Computed values

VZn3 (P4/mmm) / r²SCAN / bulk modulus K: 105 GPa
hexagonal Sc$_{3}$Mg$_{3}$Pd$_{2}$Au (P$\bar{6}$2m, No. 189) / r²SCAN / bulk modulus K: 86 GPa
Mo2B (Cmcm) / r²SCAN / bulk modulus K: 301 GPa [experiment: Mo2B (I4/mcm): bulk modulus 310 GPa (powder, XRD in a diamond anvil cell to 40 GPa)]
molybdomenite (lead selenite) / r2SCAN+rVV10 / bulk modulus K: 55 GPa
LiSrBS3 (Pnma) / r²SCAN / bulk modulus K: 38 GPa
HgP2 (P63/mmc) / r2SCAN+rVV10 / bulk modulus K: 33 GPa
tetragonal HfRuGa$_{5}$ (P4/mmm, No. 123) / r²SCAN / bulk modulus K: 123 GPa
monoclinic ordered AgAlSe$_{1.5}$S$_{0.5}$ (C2, No. 5) / r²SCAN / bulk modulus K: 57 GPa
SrNi(CN)4·5H2O (C2/m) / r2SCAN+rVV10 / bulk modulus K: 26 GPa
triclinic Y$_{7}$Cu$_{16}$CoO$_{32}$ (P1, No. 1) / r2SCAN+U / bulk modulus K: 163 GPa
cubic TiNb$_{15}$ (Pm$\bar{3}$m, No. 221) / r²SCAN / bulk modulus K: 168 GPa
tetragonal PbSr$_{3}$S$_{4}$ (P4/mmm, No. 123) / SevenNet-l3i5 (machine-learned potential) / bulk modulus K: 50 GPa
orthorhombic HfTi$_{2}$Fe$_{2}$Rh$_{3}$Sn$_{3}$ (Imm2, No. 44) / r²SCAN / bulk modulus K: 154 GPa
tetragonal Pd$_{4}$CuIn$_{3}$ (P4/mmm, No. 123) / r²SCAN / bulk modulus K: 142 GPa
tetragonal CoNi$_{4}$Al$_{5}$ (P4/mmm, No. 123) / r²SCAN / bulk modulus K: 177 GPa
monoclinic La$_{6}$Ru$_{2}$Ga (C2/m, No. 12) / r²SCAN / bulk modulus K: 37 GPa